DFT results

Formula & Symmetry & Case & Method & Remark & Result & expt. \\
\hline
delta-Ni$_{2}$Al$_{3}$ & No. 164 & face: (0 0 1) & a learned potential, on slabs that it relaxed and DFT didn't & - & Wulff-averaged surface energy from slabs optimized by a machine learning interatomic potential without DFT relaxation 2.05 J/m²; fractional contribution of the dominant facet family to the Wulff surface area, using MLFF-relaxed rather than DFT-relaxed slabs 31 %; equilibrium crystal shape (ECS) flatness (slabs relaxed by ML potential, not DFT) 1; equilibrium morphology elongation (slabs optimised with an ML potential, not with DFT) 1.04; Wulff shape sphericity (MLIP-relaxed slabs, no DFT relaxation) 0.95; A({001})/A$_{total}$ in the Wulff construction (slabs relaxed by MLIP only, not DFT) 12 % & - \\
RbFe(SO$_{4}$)$_{2}$ & No. 147 & - & r²SCAN+U & - & atomic volume 14 A^3/atom & - \\
Zr$_{2}$TaNbN$_{4}$ & No. 187 & - & DFT (PBEsol) & - & ΔE$_{f}$ -1.6 eV atom⁻¹ & - \\
Ti$_{3}$CN$_{2}$ & No. 139 & - & PET-OMat-S (machine-learned potential) & - & ΔE$_{f}$ -1.5 eV atom⁻¹ & - \\
NaLiGeF$_{6}$ & No. 150 & - & r²SCANh & - & calculated direct gap E$_{g}$^dir 8.65 eV; density 3.43 g cm⁻³; ΔE vs. competing phases 3 meV/atom & - \\
Al3As2Sb & P3m1 & - & DFT (PBEsol) & doubtful & average high-frequency dielectric constant 10.53; zero-frequency electronic refractive index (directional average) 3.245 & - \\
Si$_{2}$(NH$_{3}$)O$_{4}$ & No. 146 & - & hybrid DFT (HSE06) & - & ΔE$_{f}$ -1.9 eV atom⁻¹ & - \\
BeCdSSe & P3m1 & -0.75% biaxial strain in the (0001) plane & revPBE & - & harmonic average of the effective mass of holes over crystal directions 0.393 m_0 & - \\
PrPt$_{4}$B & No. 191 & - & DFT (PBEsol) & - & ΔE$_{f}$ -0.8 eV atom⁻¹ & - \\
KLiTe & No. 129 & +1% [001] uniaxial strain & vdW-DF-cx & - & atomic volume 30 A^3/atom & unstrained KLiTe (P4/nmm): volume = 30.12 Å³/atom (diffraction) \\
SrCaO$_{2}$ & No. 166 & gap: G0W0 & the Bethe-Salpeter equation (on r²SCAN's bands, from G0W0's gap) & - & calculated first bright exciton energy (based on the G0W0 gap) 5.60 eV & - \\
CaLaGaO$_{4}$ & No. 62 & - & HSE06, on the structure from r²SCAN, of the electrons alone, at long wavelengths & - & Δn (HSE06) 0.015; HSE06 refractive index 1.816 & - \\
Ti$_{3}$N$_{3}$IF$_{2}$ & No. 47 & - & r²SCAN, from the optical spectrum & - & Drude plasma frequency 4.35 eV & - \\
La$_{2}$Co & No. 164 & double counting: fixed, kelvin: 600 & PBEsol+DMFT at 600 K with a fixed double counting & - & magnetic-ion share of the DMFT DOS at the gap edge where that share is smaller (0 if gapless or if a wide band sets the gap) 0.0 % & - \\
sinoite (Si$_{2}$N$_{2}$O) & - & at 4 GPa & DFT (r2SCAN) & doubtful & harmonic average of the effective mass of holes over crystal directions 3.146 m_0 & - \\
In$_{2}$Se$_{3}$ & No. 12 & - & DFT (r2SCAN) & - & density 5.63 g cm⁻³; energy of cohesion 3.13 eV atom⁻¹ & In2Se3 (phase not stated): density = 5.67 g/cm³ (300 K), cohesive energy = 3.05 eV per atom (heats of formation) \\
Nd$_{2}$Ti$_{2}$O$_{7}$ & No. 2 & - & DFT (r2SCAN) & - & density 6.05 g cm⁻³; ΔE vs. competing phases 11 meV/atom & Nd2Ti2O7 (P21/m): density = 5850 kg/m³ \\
ScMnCo$_{2}$ & No. 225 & - & DFT (r2SCAN) & - & net spin moment 1.1 μ_B/atom & - \\
CrI$_{3}$ & No. 193 & - & r²SCAN+rVV10 & - & hole effective mass in the heaviest direction 1.28 m_0; energy separation to the next band at the valence band maximum 0.28 eV; minimum interband spacing to the next-higher band over near-edge electron states 0.00 eV; smallest energy separation to the next band among states near the valence band maximum 0.00 eV & - \\
LaPtGa & Pnma & - & DFT (r2SCAN) & - & density 10.35 g cm⁻³; ΔE vs. competing phases -20 meV/atom; energy of cohesion 5.27 eV atom⁻¹; total DOS at the Fermi energy 0.50 per eV per atom & - \\
beta″-MgAl$_{3}$ & - & - & PET-OMat & - & isochoric thermal pressure coefficient γ$_{V}$ (ML potential, 300 K) 4.51 MPa/K & - \\
KAuF$_{6}$ & No. 166 & - & DFT (PBEsol) & doubtful & average nearest-neighbor distance ⟨d$_{NN}$⟩ 2.040 Å; mean bond length between the Au site and its 6 nearest neighbours 1.917 Å & - \\
KSnClF$_{2}$ & No. 11 & - & hybrid DFT (HSE06) & - & calculated direct gap E$_{g}$^dir 3.46 eV & - \\
antifluorite Na2S & Fm-3m & at 4 GPa & DFT (PBEsol) & - & lowest zone-center optical phonon frequency (negative if imaginary) 222.8 cm^-1; directionally averaged lattice thermal conductivity κ$_{L}$ at 300 K 11.56 W/(m·K); average κ$_{L}$ at 300 K (isotopically pure) 11.61 W/(m·K) & - \\
RbFe(SeO$_{3}$)(SeO$_{4}$) & No. 166 & - & r²SCAN+U & - & density 3.90 g cm⁻³; ΔE vs. competing phases 0 meV/atom & - \\
NaLiSO$_{4}$ & No. 19 & - & DFT (r2SCAN) & - & atomic volume 12 A^3/atom & NaLiSO4 (P31c): volume = 11.83 Å³/atom (296 K, diffraction) \\
B2 HfRu & - & - & DFT (PBEsol) & - & elastic stiffness constant C$_{44}$ 85.51 GPa; VRH Poisson's ratio 0.291; longitudinal sound velocity v$_{l}$ (polycrystalline) 5.024 km/s; transverse sound velocity v$_{t}$ of the polycrystalline aggregate 2.726 km/s; θ$_{D}$ from the mean sound velocity 356.2 K & - \\
CsClF & No. 139 & - & a fit to the RPA's screening (on r²SCAN's bands) & - & inverse screening length 1.24 Å⁻¹ & - \\
RbK2AlO3 & C2/m & - & DFT (r2SCAN) & - & net spin moment 0.0 μ_B/atom & - \\
MnRhPtSn & No. 119 & - & DFT (r2SCAN) & - & maximum local magnetic moment 4.03 μB; μ$_{0M}$ 0.82 T; unsigned degree of spin polarisation at E$_{F}$ 4 %; energy gain of the FM state over the most stable alternative spin configuration 65 meV per magnetic atom & - \\
Co2PtNiSi4 & Pm & - & SCAN & - & average DOS within approximately ±0.2 eV of the Fermi level 0.223 states/eV per atom & - \\
L12 ScAl$_{3}$ & - & - & optB88-vdW & - & atomic volume 17 A^3/atom & - \\